First-principles data

glassy LaAlO3, nitrogen incorporated on the oxygen site; HSE06 hybrid DFT (remark: this method missed its lab check; a learned potential made the glass); standard deviation over sites of the vertical level above valence band (charge 0 to -1) 0.30 eV; standard deviation over sites of the vertical level above valence band (charge -1 to 0) 0.17 eV
TaS5 in P2_1/m, #11; r²SCAN + spin-orbit coupling (remark: The undoped crystal's own electrons and holes change the coefficient by 10 μV/K or more up to 10²¹ per cm³ at 300 K, up to 10²¹ at 600 K and up to 10²¹ at 900 K, and the second set's often at heavier doping and lower temperature too. Those values, of which some even have their sign reversed, hang on the overlap, and on giving electrons and holes the same relaxation time. r2SCAN can close a real gap. HSE06 gives these bands no gap); undoped Seebeck coefficient (third, 300 K) 0 μV/K; undoped Seebeck coefficient (third, 900 K) -20 μV/K
glassy AlSiON (27.9 at.% Al, 13.1 at.% Si, 40.7 at.% O and 18.3 at.% N); r²SCAN+rVV10 (remark: a learned potential made the glass); density 3.039 g/cm³; Young's modulus 172.819 GPa; mean coordination of the cations 4.283; mean bond length 1.794 Å; formation energy -2.491 eV/atom
Pm-3m TbHg(100) on I4/mmm Ba2ZrS4(001); r²SCAN+rVV10 with HSE06 band edges (remark: this method failed a lab check: a barrier's change between two metals on one substrate; 4f levels left out); electron barrier -1.17 eV; hole barrier 2.54 eV
Zn2Ge2AsP3 in C2, holes; HSE06 + spin-orbit coupling; Seebeck coefficient at 900 K (doping 1e+18 per cm³) 656 μV/K; Seebeck coefficient at 900 K (doping 1e+19 per cm³) 459 μV/K; Seebeck coefficient at 900 K (doping 1e+20 per cm³) 270 μV/K; Seebeck coefficient at 900 K (doping 1e+21 per cm³) 114 μV/K
OsC4O4Cl2 (osmium tetracarbonyl dichloride) in P4_2/mnm, #136; r²SCAN+rVV10; energy above hull 148 meV/atom; cohesive energy 5.64 eV/atom; density 3.29 g/cm³; formation energy with spin-orbit coupling -0.777 eV/atom
Sr2RhIr3 in R-3m, #166; r2SCAN meta-GGA; shear modulus 57.1 GPa; Young's modulus 152 GPa; Poisson ratio 0.33; density 12.4 g/cm³; hydrostatic bulk modulus 148 GPa; universal anisotropy index 0.10
Y6C4Te in Cmcm, #63; r2SCAN meta-GGA; mean interband ε2 from 800 to 2500 nm 13
Na2SrZrF8 in I-4, #82; r2SCAN meta-GGA; quadrupole coupling size (Zr) 14.2 MHz; highest NQR line (Zr) 4.25 MHz
MnCr3(PO4)6 in P1, #1; r²SCAN+U; electrons per atom (filled shells, O 2p) 4.9; band centre from the valence band top (filled shells, O 2p) -3.26 eV
Ge2SiS4 in P2_1/c, #14, sulfur self-interstitial, in the growth limit that most favours this defect; r²SCAN+rVV10 with HSE06 band edges (remark: further charges may be stable); formation energy with Fermi level in mid gap 1.16 eV
Cd2ZnTe3 in P3m1, #156, +1% biaxial strain parallel to (0001); AM05; volume 33.0 Å³ per atom
In2AlAsSe3 in Cm, #8; r²SCAN+rVV10 shifted to the HSE06 gap; refractive index at long wavelengths 2.69; electronic permittivity 7.23; refractive index at 589 nm 3.01; birefringence at long wavelengths 0.119; birefringence at 589 nm 0.277; onset of direct absorption at 1 per μm 1.88 eV
C4H4BBr in P21212; r²SCAN+D4; net magnetic moment 0.00 μB per atom
Hf8C4N in R-3m, Si substituting for C (site 1 of 2), 1 in 8; DFT (PBEsol); density of states within about 0.4 eV of the Fermi level 0.374 states/eV per atom
AgCd2GaSe2S2 in Cm, #8, (010) facet, terminated by AgCd2GaSe2S2 over AgCd2GaSe2S2, from the bulk band edges; HSE06 hybrid DFT; surface ionization energy 5.93 eV
Nb3Mo2Cu2 in R3m, #160, at 4.5 GPa; DFT (PBEsol); theoretical band gap 0.00 eV
ordered Hf0.5Zr0.5O2 in Pc, #7, yttrium-aluminum pair (Y(Hf)–Al(Zr)), atomically ordered alloy; HSE06 hybrid DFT; transition level above valence band (0/-2) 1.49 eV; transition level below conduction band (0/-2) 4.10 eV
La2AgZn5 in Cmcm, #63; r2SCAN meta-GGA; reflectance (450 nm) 58 %; reflectance (550 nm) 58 %; reflectance (633 nm) 60 %; reflectance (650 nm) 61 %
VPd5Pt5 in P1, #1; r2SCAN meta-GGA; resistivity times mean free path along worst axis 14.2 ×10⁻¹⁶ Ω m²; spin polarisation of current 22 %
Pt3TeS2Se3 in Cm, #8, neutral sulfur vacancy (site 2 of 2), supercell of 27 atoms; rev-vdW-DF2; density of states within about 0.4 eV of the Fermi level 0.297 states/eV per atom
monazite-type bismuth phosphate in P2_1/c, #14; r2SCAN meta-GGA; strongest Raman line 98 cm-1; strongest Raman line percent of area 20; strongest Raman line efficiency 140 ×10⁻⁹ per cm per sr; total Raman efficiency 690 ×10⁻⁹ per cm per sr; mean electronic permittivity 4.18
SrY2O4 (strontium yttrium oxide) in Cmcm, #63; DFT (PBEsol); volume 14.6 Å³ per atom [measured: SrY2O4 (Pnma): volume = 14.58 Å³/atom (diffraction)]
Ag2HgGeSe3S in Cm, #8; r²SCAN+rVV10; distance to the next valence band 0.09 eV
PdAu14In in Amm2, #38; HSEsol; density of states within about 0.4 eV of the Fermi level 0.233 states/eV per atom
Hf4Co3Ru in I4/mmm, #139; r2SCAN meta-GGA; reflectance (450 nm) 50 %; reflectance (550 nm) 46 %; reflectance (633 nm) 42 %; reflectance (650 nm) 42 %
SrGa3Ge in I4mm, #107; r2SCAN meta-GGA; theoretical band gap 0.00 eV
SrScBi2 in R-3m, #166; r²SCAN+rVV10; reflectance (450 nm) 33 %; reflectance (550 nm) 35 %; reflectance (633 nm) 37 %; reflectance (650 nm) 37 %
AgTe2Se in I4/mmm, #139; r²SCAN+rVV10; electrons per atom (filled shells, Se 4p) 4.4; band centre from the Fermi level (filled shells, Se 4p) -3.34 eV
Mo0.25W0.75Se2 on MoTe2; HSE06 with r²SCAN's spin-orbit shift; theoretical lower sheet's gap 1.37 eV; theoretical upper sheet's gap 1.74 eV
amorphous Si3N4, I on N's site, mean over sites; HSE06 hybrid DFT (remark: this method missed its lab check in oxides; a learned potential made the glass; only 3 of 6 sites gave a value); vertical level above valence band (charge +2 to +1) 2.92 eV; vertical level below conduction band (charge +2 to +1) 1.25 eV; vertical level above valence band (charge -1 to 0) 1.08 eV; vertical level below conduction band (charge -1 to 0) 3.20 eV
KInBr3 in P-3, #147, tellurium incorporated on the bromine sublattice, 6g site at (0.09, 0.39, 0.12); r²SCAN+rVV10 with HSE06 band edges; unpaired electrons (charge +1) 0.00; unpaired electrons (charge 0) 1; unpaired electrons (charge -1) 0.00